First-principles data

In experiments on Pd (Fm-3m), the linear thermal expansion coefficient is 11.6 10⁻⁶/K (fcc), the Grüneisen parameter is 2.23 (fcc, 298 K, from expansion, compressibility and heat capacity), the heat capacity is 26 J/(mol K) (298.15 K, evaluated compilation) and the standard entropy is 8.9 cal/(mol K) (298 K). When fcc palladium (Pd) is calculated with DFT (LDA), the mean linear expansion coefficient α at room temperature is 9.679 10⁻⁶/K, the overall Grueneisen parameter (T = 300 K) is 2.246, the heat capacity at constant pressure (300 K) is 25.46 J/(mol K) and the entropy at 298.15 K is 35.24 J/(mol K).

When In₂Cu₂TeS₃ [C2] is calculated with PET-OMAD-S (machine-learned potential), the mean linear expansion coefficient α at room temperature is 6.152 10⁻⁶/K, the overall Grueneisen parameter (T = 300 K) is 0.702, the heat capacity at constant pressure (300 K) is 187.04 J/(mol K) and the entropy at 298.15 K is 291.60 J/(mol K).

We ran PET-OMAD-S (machine-learned potential) on B2 rhodium aluminide (RhAl) and found that its mean linear expansion coefficient α at room temperature is 9.498 10⁻⁶/K, its overall Grueneisen parameter (T = 300 K) is 1.915, its heat capacity at constant pressure (300 K) is 45.40 J/(mol K) and its entropy at 298.15 K is 51.02 J/(mol K).

We ran DFT-r2SCAN on cadmium cyanamide (CdCN2) [R3̄m] and found that its mean linear expansion coefficient α at room temperature is 9.604 10⁻⁶/K, its overall Grueneisen parameter (T = 300 K) is 1.219, its heat capacity at constant pressure (300 K) is 70.00 J/(mol K) and its entropy at 298.15 K is 83.24 J/(mol K).

When Rh₃Ru [Pm3̄m] is calculated with DFT-r2SCAN, the mean linear expansion coefficient α at room temperature is 8.128 10⁻⁶/K, the overall Grueneisen parameter (T = 300 K) is 2.457, the heat capacity at constant pressure (300 K) is 99.20 J/(mol K) and the entropy at 298.15 K is 126.20 J/(mol K).

When ZrHfH₄ [P4/mmm] is calculated with PET-OMAD-S (machine-learned potential), the mean linear expansion coefficient α at room temperature is 10.44 10⁻⁶/K, the overall Grueneisen parameter (T = 300 K) is 2.354, the heat capacity at constant pressure (300 K) is 61.20 J/(mol K) and the entropy at 298.15 K is 77.52 J/(mol K).

When Zr₃HfH₈ [I4/mmm] is calculated with DFT-PBEsol, the mean linear expansion coefficient α at room temperature is 5.472 10⁻⁶/K, the overall Grueneisen parameter (T = 300 K) is 1.266, the heat capacity at constant pressure (300 K) is 118.32 J/(mol K) and the entropy at 298.15 K is 141.4 J/(mol K).

In experiments on TiC (Fm-3m), the linear thermal expansion coefficient is 7.74 10⁻⁶/K (NaCl type, ceramic, 293 to 1273 K), the heat capacity is 32.6 J/(mol K) (cubic, ceramic, 293 K) and the standard entropy is 24.2 J/(mol K) (298 K). When rock-salt titanium carbide (TiC) [Fm3̄m] is calculated with DFT-PBEsol, the mean linear expansion coefficient α at room temperature is 5.564 10⁻⁶/K, the overall Grueneisen parameter (T = 300 K) is 1.566, the heat capacity at constant pressure (300 K) is 34.16 J/(mol K) and the entropy at 298.15 K is 23.82 J/(mol K).